First-principles data

| Crystal | Space group | Case | Method | Remark | Result | experiment |
|---|---|---|---|---|---|---|
| orthorhombic HfRhNiCu | Pmmm | (001) in-plane biaxial strain of +1.6% | GGA-PBEsol | - | lowest zone-center optical phonon frequency (negative if imaginary) 131.1 cm-1 | - |
| monoclinic Li₂TlCrF₆ | C2/c | - | r2SCAN+U | - | total magnetic moment per atom 0.30 μB per atom | - |
| CoNi | Pmma | - | r2SCAN + spin-orbit coupling | - | net spin magnetization 1.43 T | Co0.5Ni0.5 (alloy, fcc, Fm-3m): saturation moment per atom 1.173 μB (298 K) |
| trigonal Rb₂GdErS₄ | P3̄m1 | - | r2SCAN+rVV10 | 4f levels left out | ΔE_hull 3 meV atom⁻¹; ρ_calc 4.81 g/cm^3; net magnetic moment excluding Er 4f moments 0.00 μB per formula unit | - |
| rhombohedral LiAgPb₂Cl₆ | R3 | - | GGA-PBEsol | - | lowest zone-center optical phonon frequency (negative if imaginary) 41.72 cm-1; mean electronic dielectric constant ε∞ 4.246; long-wavelength index of refraction (isotropic average) 2.061; refractive index difference ne − no -0.045 | - |
| monoclinic CaBi₂Ta₂O₉ | C2/m | - | r2SCAN+rVV10 | - | V/N 13.4 Å3/atom | CaBi2Ta2O9 (Cmc21): volume 13.21 Å³/atom (diffraction) |
| tetragonal AgCuAl₂S₄ | I4̄2m | pressurized to 20 GPa | LAK | - | computed direct gap Eg,dir 3.132 eV | - |
| monoclinic Sr₆Y₂Al₄O₁₅ | C2 | N substituting for O (N_O), 2a site (0, 0.5, 0), most favorable growth conditions for the defect | r2SCAN with HSE06 band edges | - | formation energy at the VBM for charge state 0 2.19 eV; formation energy at the VBM for charge state -1 4.53 eV | - |
| triclinic AgInO(AsO₄) | P1̄ | - | r²SCAN | - | computed band gap 0.60 eV | - |
| ferroelectric LiTaO3 | R3c | - | optB88-vdW | - | formation energy from the elements -2.97 eV/atom | formation enthalpy -1419.2 kJ/mol (hexagonal, 298 K) |
| tetragonal Al₂PuAmO₆ | I4̄2m | - | r2SCAN+U | - | formation energy from the elements -3.45 eV/atom | - |
| monoclinic Ag₂SO₃ | P2₁/c | (001) face, 9.4 Å thick | r²SCAN | - | surface electron affinity 3.29 eV | - |